At the r²SCAN and HSE06 level, Sm3MnAlS7 (P63) shows an εs of 16.1. At the DFT (r2SCAN) level, La2O2(CO3) (C2/c) (at 300 K) shows a third- to second-order force ratio F3/F2 in percent at classical thermal displacements of 13. At the PBEsol, at 300 K with vibrations, on the crystal relaxed again in that level, fluorite EuF2 shows a volume of 16.2 Å³/atom. Experimentally, EuF2 (Fm-3m) has a volume of 16.23 Å³/atom (diffraction). At the DFT (r2SCAN) level, Ta5MnRu6 (Immm) shows a principal EFG component Vzz at the Mn site of -0.36 ×10²¹ V/m², a Mn-site field-gradient asymmetry parameter of 0.64, a Mn quadrupolar coupling magnitude of 2.85 MHz and a frequency of the uppermost Mn NQR line of 0.799 MHz. At the DFT (r2SCAN) level, Ca2NiCu3Sb4 (P-4m2, tetragonal) shows a ⟨q_Bader⟩(Ca) of 1.44 e, a ⟨q_Bader⟩(Ni) of -0.29 e, a ⟨q_Bader⟩(Cu) of -0.20 e and a ⟨q_Bader⟩(Sb) of -0.50 e. At the DFT (r2SCAN) level, Ca3GeS4 (Pmm2) (remark: signs depend on the cell's orientation) shows a Pockels tensor component r51 of 148 pm/V, a Pockels tensor component r33 of 9.52 pm/V, a Pockels tensor component r13 of 9.44 pm/V, a Pockels tensor component r42 of 3.63 pm/V and a Pockels tensor component r23 of 0.59 pm/V. According to DFT (r2SCAN), NbRh2Pd2 (Cmcm, orthorhombic) has a N(EF) of 0.73 per eV per atom. According to r²SCAN + spin-orbit coupling, free holes in MgBeTe2 (Pmn2_1, orthorhombic) has a max. power factor/τ (T = 300 K) of 5.0 ×10¹⁰ W/(m K² s), a max. power factor/τ (T = 600 K) of 15 ×10¹⁰ W/(m K² s) and a max. power factor/τ (T = 900 K) of 27 ×10¹⁰ W/(m K² s). According to DFT (r2SCAN), CoNi2Al3 (P4/mmm, tetragonal) has a λ_dip (reflectance) of 550 nm and a R_min at the reflectivity dip of 37 %. According to r²SCAN+rVV10, C12H12CoN4O4 (C2/c, monoclinic) has a mean-field ordering temperature of 45 K and a paramagnetic Curie–Weiss temperature of -46 K. At the DFT (r2SCAN) level, amorphous Ga2O3-SnO2-HfO2 (41.7 mol% SnO2 and 14.4 mol% HfO2, balance Ga2O3) (remark: a learned potential made the glass) shows a static k value of 12.876. According to hybrid DFT (HSE06), Li2PtAl (F-43m, cubic) (remark: doubtful) has an electronic density of states near the Fermi level (within about 0.4 eV) of 0.312 states/eV per atom. At the DFT (r2SCAN) level, the (001) surface of Pd3Pt2 (I4/mmm) shows a work function Φ of 5.04 eV. According to mTASK, ordered AlSiTe0.25Se0.75 (Pm, monoclinic) has a hole eff. mass (directional harmonic avg.) of 0.543 m₀. At the r²SCAN+rVV10 level, La6Bi3SbSe2 (C2/m) shows a formation energy of -1.66 eV per atom. According to DFT (r2SCAN), Li2(BH4)(NH2) (R-3, rhombohedral) has an effective mass of conduction electrons within the a–b plane of 0.77 m₀ and an electron effective mass along [001] of 0.95 m₀. At the hybrid DFT (HSE06) level, Ti3Ir2NiAl3 (P-62m, hexagonal) shows an electronic density of states near the Fermi level (within about 0.2 eV) of 0.099 states/eV per atom. At the DFT (PBEsol) level, the (101) facet of Rh2CuAl3 (P4/mmm, tetragonal) (film 11.2 angstroms in thickness) shows an electronic density of states near the Fermi level (within about 0.2 eV) of 0.411 states/eV per atom. According to DFT (PBEsol), HgZn3S2Se2 (Pm) (+2% uniaxial strain along [100]) has a volume of 22.4 Å³/atom. At the DFT (r2SCAN) level, Y2CoRuSi2 (P-4m2, tetragonal) shows a per-atom electron population of the occupied Si(3p) states of 3.0 and an occupied Si 3p band center relative to the Fermi level of -3.23 eV. At the SevenNet-l3i5 (machine-learned potential) level, a neutral native O interstitial (O_i) in CaBi2ZrO6 (R3, rhombohedral) (30 atoms per supercell, pure elements as reference) shows a formation energy E_f of 0.86 eV. At the DFT (r2SCAN) level, MgTiIr4Zn2 (P4/mmm, tetragonal) shows a per-atom electron population of the occupied Ti(3d) states of 2.8, an occupied Ti 3d band center relative to the Fermi level of -2.68 eV, a per-atom electron population of the occupied Ir(5d) states of 8.3, an occupied Ir 5d band center relative to the Fermi level of -2.49 eV, a per-atom electron population of the occupied Zn(3d) states of 10 and an occupied Zn 3d band center relative to the Fermi level of -6.80 eV. At the DFT (r2SCAN) level, the (100) facet of Ba2Cu3VS6 (C2/c, monoclinic) (outermost layer Ba, subsurface 3 S) shows a mean in-plane tensile surface stress of -0.1 N/m. At the r²SCAN with HSE06 band edges level, F on S's site in sulvanite Cu3NbS4 (P-43m) shows a trap level Et − Ev (+1/0) of 1.75 eV, a trap depth Ec − Et (+1/0) of 0.88 eV, a trap level Et − Ev (0/-1) of 2.50 eV and a trap depth Ec − Et (0/-1) of 0.13 eV.